| crystal | space group | observed | theory | remark | formation energy from the elements [eV per atom] |
|---|---|---|---|---|---|
| Ca2CdSb2 | Cmc21 | - | DFT-PBEsol | - | -0.81 |
| Cd3Zn4SSe6 | Cm | - | DFT-PBEsol | - | -0.62 |
| Mg2MnGa3 | Cmcm | - | DFT-r2SCAN | - | -0.20 |
| monoclinic Hf4Nb6InSn4C8 | P2/m, #10 | - | DFT-r2SCAN | - | -0.64 |
| tetragonal ordered Hf0.75Ti0.25C | I4/mmm, #139 | - | DFT (LDA) | doubtful: it includes the strain energy of another functional's geometry | -0.94 |
| CaCuO2 | Pmmn | - | DFT-HSE06 | - | -1.80 |
| monoclinic NaRuMo2O8 | C2/m, #12 | - | r²SCAN+U | - | -1.80 |
| LaAu2Ge2 | I4/mmm | - | r²SCAN+D3 | - | -0.65 |
| tetragonal CaLa5In4 | P4/mmm, #123 | - | DFT-r2SCAN | - | -0.49 |
| TaW4 | C2/m | - | DFT-r2SCAN | - | -0.07 |
| hexagonal YbCdSn | P-62m, #189 | - | DFT-r2SCAN | - | -0.57 |
| rhombohedral Hf2Ta5Fe6 | R-3m, #166 | - | DFT-r2SCAN | - | -0.10 |
| monoclinic TaSe3 | P2_1/m, #11 | - | r²SCAN+rVV10 | - | -0.74 |
| tetragonal NbAuAl | I4mm, #107 | - | OFR2 | - | -0.32 |
| CaCr7O12 | Im-3 | - | DFT-r2SCAN | doubtful: it includes the strain energy of another functional's geometry | -2.33 |
| orthorhombic Sr2Cu2CoAlO7 | Ima2, #46 | - | r²SCAN+U | - | -2.07 |
| monoclinic La2Pd2Al | C2/c, #15 | - | DFT-r2SCAN | - | -0.82 |
| MoSe2 | P-6m2 | MoSe2 (P63/mmc): formation enthalpy = -234.4 kJ/mol (298 K, fluorine combustion calorimetry) | r²SCAN+rVV10 | - | -0.75 |
| orthorhombic Nb3V5 | Cmmm, #65 | - | DFT-r2SCAN | - | 0.03 |
| anatase TiO2 | I41/amd | formation enthalpy = -3.243 eV/atom (298 K, NIST-JANAF thermochemical tables) | r²SCANh | - | -3.37 |
| monoclinic C18H14Cl2N2Pt | C2/c, #15 | - | r²SCAN+rVV10 | - | -0.08 |
| trigonal CuPdTe3 | P-3m1, #164 | - | r²SCAN+rVV10 | - | -0.23 |
| hexagonal LuRu3B2 | P6/mmm, #191 | - | DFT-r2SCAN | - | -0.51 |
| LiMn2In | Fm-3m | - | DFT-r2SCAN | - | -0.09 |
| tetragonal WCo4Al5 | P4/mmm, #123 | - | DFT-HSE06 | doubtful: the cells may be in different spin or electronic states, so their differences needn't come from the stated change | -0.38 |
| orthorhombic Ni2PtGe | Cmcm, #63 | - | DFT-r2SCAN | - | -0.21 |
| monoclinic Sc2Nb3C4 | C2/m, #12 | - | PET-OMAD-S (machine-learned potential) | - | -0.70 |
| Nb2TaSiGe5 | C2 | - | DFT-r2SCAN | - | -0.31 |
| C5H6N2OSe | P21/c | - | r²SCAN+rVV10 | - | -0.22 |
| orthorhombic YTe3 | Cmcm, #63 | - | SCAN | - | -1.04 |
| cubic antiperovskite Ca3SnO | - | - | DFT-r2SCAN | - | -1.81 |
| lacunar spinel Ti4GaS8 | - | - | optB86b-vdW | doubtful: it includes the strain energy of another functional's geometry | -1.43 |